r2SCAN meta-GGA gives Rh4PtGa5 in P4/mmm an average interband ε₂ between 800 and 2500 nm of 29. r2SCAN+U+rVV10 gives Cs2CaVBr6 in R-3m a mn* parallel to the (001) plane of 14 mₑ. HSE06 hybrid DFT predicts that K2CeBr4Cl2 in C2/m has a calculated energy band gap of 2.6 eV. r2SCAN+rVV10 and r2SCAN gives MgHgTe2 in R3m an elastic stiffness constant C11 of 63.6 GPa, an elastic stiffness constant C12 of 33.1 GPa, an elastic stiffness constant C13 of 27.6 GPa, an elastic stiffness constant C33 of 62.4 GPa, an elastic stiffness constant C44 of 11.1 GPa and an elastic stiffness constant C14 of -5.3 GPa. DFT (PBEsol) gives Tl2HgSiSe4 in I-42m (+3% (100) biaxial strain) a lowest optical-branch frequency at the BZ center (negative for an imaginary mode) of 21.11 1/cm. r2SCAN+U predicts that Ba6Ni7F26 in Immm has a Bader volume averaged over Ba sites of 22.9 Å³, a Bader volume averaged over Ni sites of 8.7 Å³ and a Bader volume averaged over F sites of 13.1 Å³. r2SCAN+U predicts that MgNi9Ge2AsO16 in R-3m has a ρ of 5.90 g/cm^3, an energy relative to competing phases of 59 meV per atom and a N(EF) of 0.31 per eV per atom. HSE06 hybrid DFT gives VZrInAl in P4mm a formation enthalpy of -0.2 eV/atom. r2SCAN+rVV10 predicts that the 121Sb Mössbauer spectrum of Ba5Sb2P in C2/c has a Sb IS vs. InSb of 1.06 mm/s, a Sb quadrupole coupling constant of -1.30 mm/s, a principal EFG component Vzz at the Sb site of 2.96 ×10²¹ V/m² and an EFG asymmetry parameter η at the Sb site of 0.93. r2SCAN+rVV10 predicts that PdIrTe6 in R-3 has a density of states at the Fermi energy including spin-orbit interaction of 0.48 per eV per atom. HSE12 gives TiPd4Al3 in R-3m a DOS within ~0.2 eV of EF of 0.346 states/eV per atom. r2SCAN+rVV10 gives Rb2U2ZrS6 in C2/m a saturation magnetization of 0.22 T and a degree of spin polarisation at the Fermi energy of 100 %. HSE06 hybrid DFT predicts that the N–vacancy pair (N_Si–V_Si) in c-Si has a net magnetic moment of the defect with charge +1 of 0 Bohr magnetons and a net magnetic moment of the defect with charge 0 of 1 Bohr magnetons. HSE06 hybrid DFT predicts that IrWSe4 in Cm has a calculated energy band gap of 1.2 eV. r2SCAN+rVV10 gives C20H18O in P-1 an electron effective mass m* along a direction tilted 7° from the reciprocal axis a* of 3.8 mₑ and an electron effective mass along a direction 7° from [011] of 14 mₑ. r2SCAN meta-GGA gives CaY4S7 in Cm a Fröhlich α (electrons) of 2.26, an Eb (electron polaron) of 69 meV, a polaron-renormalized electron effective mass of 1.0 mₑ, a hole Fröhlich coupling constant of 2.41, a hole polaron stabilization energy of 79 meV and a polaronic hole mass of 1.5 mₑ. vdW-DF-cx gives wolframite-type MgMoO4 in P2/c a calculated largest energy gap near the Fermi level of 2.585 eV and a calculated highest occupied to lowest unoccupied eigenvalue gap of 2.585 eV. In the lab, MgMoO4 (C2/m) shows a band gap of 4.97 eV (single crystal, optical absorption edge). r2SCAN meta-GGA gives YScRuSi2 in I-4m2 an elastic stiffness constant C11 of 161 GPa, an elastic stiffness constant C12 of 121 GPa, an elastic stiffness constant C13 of 82.2 GPa, an elastic stiffness constant C33 of 248 GPa, an elastic stiffness constant C44 of 77.0 GPa and an elastic stiffness constant C66 of 61.4 GPa. r2SCAN meta-GGA predicts that AgBiSiSe4 in I-4 has a directional harmonic mean hole mass ⟨1/mh*⟩⁻¹ of 0.485 mₑ. r2SCAN meta-GGA gives the Ni2GaO4(100) surface in Fd-3m (terminated by a half layer of Ga, with Ni2O4 beneath) a work function Φ of 5.6 eV. r2SCAN meta-GGA predicts that BaCaCuF7 in P21/c has a principal EFG component Vzz at the Ba site of 7.58 ×10²¹ V/m², an EFG asymmetry parameter η at the Ba site of 0.29, an absolute value of the nuclear quadrupole coupling constant of barium of 43.3 MHz, a maximum barium nuclear quadrupole resonance (NQR) frequency of 21.9 MHz, a principal EFG component Vzz at the Ca site of 3.24 ×10²¹ V/m² and an EFG asymmetry parameter η at the Ca site of 0.22. r2SCAN with HSE06 band edges predicts that Zr incorporated on the Ac sublattice (Zr_Ac) in AcSF in P4/nmm (in the growth environment that most promotes this defect) (remark: further charges may be stable) has a defect formation energy ΔHD,q (q = +1, EF = EV) of -0.72 eV, a defect formation energy ΔHD,q (q = 0, EF = EV) of 1.63 eV and a defect formation energy ΔHD,q (q = -1, EF = EV) of 5.31 eV. r2SCAN+rVV10 gives C14H20BN in P21/m a NN C–H separation of 1.08 Å, a NN C–N separation of 1.34 Å and a NN B–N separation of 1.62 Å. r2SCAN+U predicts that the (10-17) surface of Ni2FeSbO6 in R3 (remark: may be polar) has a surface energy γ of 1.5 J/m². r2SCAN meta-GGA gives Ni2CuIn in Pmmn an electron occupation of the 3d subshell per nickel atom of 9.0, a DOS-weighted average of E − EF over occupied Ni 3d states of -1.56 eV, an electron occupation of the 3d subshell per copper atom of 9.7, a DOS-weighted average of E − EF over occupied Cu 3d states of -3.05 eV, an electron occupation of the 5s subshell per indium atom of 1.3 and a DOS-weighted average of E − EF over occupied In 5s states of -6.66 eV. PET-OMAD-S (machine-learned potential) gives Y3TaO7 in Cmcm (+6.75% shear, axes [001] and [100]) a strain-induced change in total energy of 17.43 meV per atom and a shear stress of 6.417 GPa. DFT-LDA gives SrScAl2 in Amm2 an average volume per atom of 24 Å3/atom. r2SCAN meta-GGA gives La3Co7Ni2 in R-3m a Bader volume averaged over La sites of 19.7 Å³, a Bader volume averaged over Co sites of 14.5 Å³ and a Bader volume averaged over Ni sites of 13.1 Å³. r2SCAN+rVV10 predicts that KLaSiS4 in P21/m has a calculated energy band gap of 3.0 eV. r2SCAN+SOC predicts that CaFeRuAs2 in I-4m2 has a MAE per unit volume of 0.51 MJ/m³ and a magnetocrystalline anisotropy energy of 0.29 meV per magnetic atom. r2SCAN+U predicts that Ba2SmCu3O6 in P4/mmm (remark: 4f levels left out) has a convex hull distance ΔE_hull of 0.0 meV per atom, a ρ of 6.60 g/cm^3 and a total magnetic moment μ_tot excluding 4f electrons of 0.00 μB per formula unit. r2SCAN meta-GGA predicts that Cs2KEuF6 in Fm-3m has a convex hull distance ΔE_hull of 0.0 meV per atom, an energy of cohesion of 4.35 eV/atom and a ρ of 4.38 g/cm^3.